[DFT (r2SCAN)] V3CrRu6Zn2 (P-3m1): incompressibility = 250 GPa
[DFT (r2SCAN)] Ti4InAlN2 (P-6m2): incompressibility = 160 GPa
[DFT (r2SCAN)] TmNiSi2 (Cmcm): incompressibility = 137 GPa
[DFT (r2SCAN)] scheelite ScVO4: incompressibility = 175 GPa; vs experiment: ScVO4 (zircon, I41/amd): bulk modulus = 178 GPa (300 K, high-pressure powder XRD)
[DFT (r2SCAN)] Au3GeP7 (P2_1/m): incompressibility = 97 GPa
[DFT (r2SCAN)] Mg2RhIrO6 (R3): incompressibility = 206 GPa
[DFT (r2SCAN)] BaCoGaGe2 (I4mm): incompressibility = 64 GPa
[r2SCAN+rVV10] Rb2Pt(CN)4 (Imma): incompressibility = 22 GPa
[DFT (r2SCAN)] ThNi (Pnma): incompressibility = 83 GPa
[DFT (r2SCAN)] LaIr3Si7 (R-3c): incompressibility = 180 GPa
[DFT (r2SCAN)] SrPt2Al3 (C2/m): incompressibility = 105 GPa
[PET-OMat-S (machine-learned potential)] In4LiI5 (R-3m): incompressibility = 14 GPa
[DFT (r2SCAN)] Sc2ZrIr3 (P4/mmm): incompressibility = 179 GPa
[DFT (r2SCAN)] Sr3UO6 (P2_1/c): incompressibility = 102 GPa
[r2SCAN+U] CaMnTeO6 (P312): incompressibility = 116 GPa
[DFT (PBEsol)] Ir2Rh4Al3Cd3 (Pmmm): incompressibility = 191 GPa